According to r²SCAN, CaRh<sub>4</sub>Si<sub>2</sub> (P4<sub>2</sub>/mnm, #136) has an unscreened Drude plasma energy of 3.58 eV, a lowest principal unscreened plasma frequency of 2.64 eV, a ħω of the lowest plasmon of 16.35 eV, a fraction of incident sunlight absorbed by an opaque specimen of 39 %, a luminous transmittance T<sub>lum</sub> for a 10 nm thin film of 17 % and a hyperbolic bandwidth of 0.00 eV. At the r²SCAN level, LaIr<sub>2</sub>B<sub>2</sub> (Fddd, #70) shows a spectral position of the reflectivity minimum of 690 nm and a reflectivity at the dip of 33 %. When In2S3 (R-3c) is measured, the volume is 21.83 Å³/atom (diffraction). At the r²SCAN level, In<sub>2</sub>S<sub>3</sub> (P2<sub>1</sub>/m, #11) shows a volume of 25.4 Å³ per atom. At the r²SCAN level, ZrFeSi (Pnma, #62) shows a Zr local moment of -0.13 μB and a Fe local moment of 2.35 μB. According to r²SCAN, Mg<sub>3</sub>In<sub>2</sub>Ga (Cmmm, #65) has an optical absorption per unit volume of a small spherical particle in water between 400 and 700 nm of 6.6 μm²/μm³ and an optical absorption per unit volume of a small spherical particle in water between 700 and 1350 nm of 2.8 μm²/μm³. According to r²SCAN, Cr6AlSi (Pm-3) has a net magnetization of 0.00 μB per atom. According to r2SCAN+rVV10, La4YSb5 (I4/m) has a nearest-neighbour Y–Sb distance of 3.16 angstrom and a nearest-neighbour La–Sb distance of 3.22 angstrom. At the r²SCAN level, the (201) surface of CsSbF4 (Pbam) (ending in half a plane of F over F, from the bulk band edges) shows an E<sub>vac</sub> − E<sub>CBM</sub> of 1.74 eV.